Calculated properties

Compound & Symmetry & System & Functional & Result & observed \\
\hline
antifluorite K2Se & Fm-3m & - & PET-OMAD-S (machine-learned potential) & mean coefficient of linear thermal expansion at T = 300 K 30.00 ×10⁻⁶ K⁻¹; Grüneisen constant γ at 300 K 1.377; heat capacity at 300 K under constant pressure 76.05 J/(mol K); standard entropy at 298.15 K 135.69 J/(mol K) & - \\
RbCl & Pm-3m & - & PBEsol & average high-frequency dielectric constant 2.752; mean coefficient of linear thermal expansion at T = 300 K 50.44 ×10⁻⁶ K⁻¹; Grüneisen constant γ at 300 K 2.224; heat capacity at 300 K under constant pressure 53.94 J/(mol K); standard entropy at 298.15 K 94.66 J/(mol K); directionally averaged long-wavelength refractive index 1.659 & RbCl (Fm-3m): electronic permittivity 2.2 (low temperature), linear thermal expansion coefficient 38.13 10⁻⁶/K (powder, 293 to 463 K, X-ray diffraction), Grüneisen parameter 1.44, heat capacity 52.38 J/(mol K) (298 K), standard entropy 95.9 J/(mol K) (298.15 K, evaluated compilation), refractive index 1.549 (at 300 nm) \\
HgPb5Bi2 & Pmmm & - & PBEsol, quasi-harmonic to first order, at constant pressure, with the electrons' part, if any & isobaric heat capacity C$_{p}$ at 300 K (PBEsol) 216.8 J/(mol K) & - \\
VMoC$_{2}$ & P$\bar{3}$m1 & - & PBEsol & wavenumber of the lowest-lying optical phonon at the Brillouin zone centre (negative if imaginary) 198.3 cm-1; mean coefficient of linear thermal expansion at T = 300 K 6.047 ×10⁻⁶ K⁻¹; α$_{⊥c}$(300 K) 8.025 ×10⁻⁶ K⁻¹; c-axis coefficient of thermal expansion (CTE) at 300 K 2.089 ×10⁻⁶ K⁻¹; Grüneisen constant γ at 300 K 1.812; heat capacity at 300 K under constant pressure 76.72 J/(mol K) & - \\
clausthalite (lead monoselenide) (PbSe) & - & under 4 GPa & PET-OMAD-S (machine-learned potential) & mean coefficient of linear thermal expansion at T = 300 K 15.42 ×10⁻⁶ K⁻¹; Grüneisen constant γ at 300 K 2.003; heat capacity at 300 K under constant pressure 50.32 J/(mol K); standard entropy at 298.15 K 97.68 J/(mol K) & PbSe (NaCl type, Fm-3m) at ambient pressure: linear thermal expansion coefficient 20 10⁻⁶/K, Grüneisen parameter 1.65, standard entropy 24.5 cal/(mol K) (298 K); PbSe (rock salt, Fm-3m) at ambient pressure: heat capacity 50 J/(mol K) (ceramic, 295 K, PPMS calorimetry) \\
RhNb & P4/mmm & - & PBEsol, harmonic, at constant volume & vibrational heat capacity at 298 K from PBEsol harmonic phonon calculations 47.4 J/(mol K) & - \\
Sc$_{3}$BSe$_{6}$ & P6$_{3}$/m & element: B & a learned potential, harmonic, at constant volume, on a structure that the potential relaxed and DFT didn't & lattice specific heat C$_{v}$ at 298 K (harmonic phonons, ML potential) 224 J/(mol K) & - \\
rock-salt ZrN & Fm-3m & - & PBEsol & mean coefficient of linear thermal expansion at T = 300 K 6.227 ×10⁻⁶ K⁻¹; Grüneisen constant γ at 300 K 1.804; heat capacity at 300 K under constant pressure 40.14 J/(mol K); standard entropy at 298.15 K 37.98 J/(mol K) & linear thermal expansion coefficient 7.2 10⁻⁶/K (mean), heat capacity 40.56 J/(mol K) (300 K), standard entropy 38.89 J/(mol K) (298 K) \\
ZnCd3S4 & P-43m & - & PBEsol & mean coefficient of linear thermal expansion at T = 300 K 4.672 ×10⁻⁶ K⁻¹; Grüneisen constant γ at 300 K 0.562; heat capacity at 300 K under constant pressure 184.40 J/(mol K); standard entropy at 298.15 K 276.40 J/(mol K) & - \\
NiMgH$_{3}$ & Pm$\bar{3}$m & element: H & PBEsol, harmonic & edge ratio ν$_{high}$/ν$_{low}$ of the lowest-frequency vibrational band gap calculated with PBEsol (1 if no gap opens) 1.75; harmonic ZPVE at the GGA-PBEsol level 112.8 meV per atom; phonon entropy at 298 K calculated with the PBEsol functional 76.0 J/(mol K); vibrational heat capacity at 298 K from PBEsol harmonic phonon calculations 74.5 J/(mol K); H-projected mean phonon frequency from PBEsol 890 cm-1 & - \\
In4SbP3 & P-43m & - & PBEsol & mean coefficient of linear thermal expansion at T = 300 K 4.885 ×10⁻⁶ K⁻¹; Grüneisen constant γ at 300 K 0.617; heat capacity at 300 K under constant pressure 185.44 J/(mol K); standard entropy at 298.15 K 284.48 J/(mol K) & - \\
caesium tetrachloromercurate (Cs2HgCl4) & Ama2 & - & PET-MAD, harmonic, at constant volume, on a structure that the potential relaxed and DFT didn't & lattice specific heat C$_{v}$ at 298 K (harmonic phonons, ML potential) 170.1 J/(mol K) & - \\
rock-salt thorium monosulphide (ThS) & - & - & PBEsol, harmonic & edge ratio ν$_{high}$/ν$_{low}$ of the lowest-frequency vibrational band gap calculated with PBEsol (1 if no gap opens) 2.58; harmonic ZPVE at the GGA-PBEsol level 36.0 meV per atom; phonon entropy at 298 K calculated with the PBEsol functional 65.8 J/(mol K); vibrational heat capacity at 298 K from PBEsol harmonic phonon calculations 45.6 J/(mol K) & standard entropy 69.8 J/(mol K) (cubic, 298 K), heat capacity 47.72 J/(mol K) (298.15 K, adiabatic calorimetry) \\
Pd$_{2}$Nb & Immm & - & PBEsol & wavenumber of the lowest-lying optical phonon at the Brillouin zone centre (negative if imaginary) 136.9 cm-1; mean coefficient of linear thermal expansion at T = 300 K 8.694 ×10⁻⁶ K⁻¹; Grüneisen constant γ at 300 K 2.199; heat capacity at 300 K under constant pressure 73.71 J/(mol K); standard entropy at 298.15 K 101.73 J/(mol K) & - \\
Eu2SiO4 & P21/c & - & r2SCAN, quasi-harmonic to first order, at constant pressure, with the electrons' part, if any & heat capacity at constant pressure at 300 K (r2SCAN) 134.4 J/(mol K) & - \\
CsBi2ClF6 & Imm2 & - & r2SCAN+rVV10, harmonic, at constant volume & r2SCAN harmonic phonon heat capacity at 298 K 227 J/(mol K) & - \\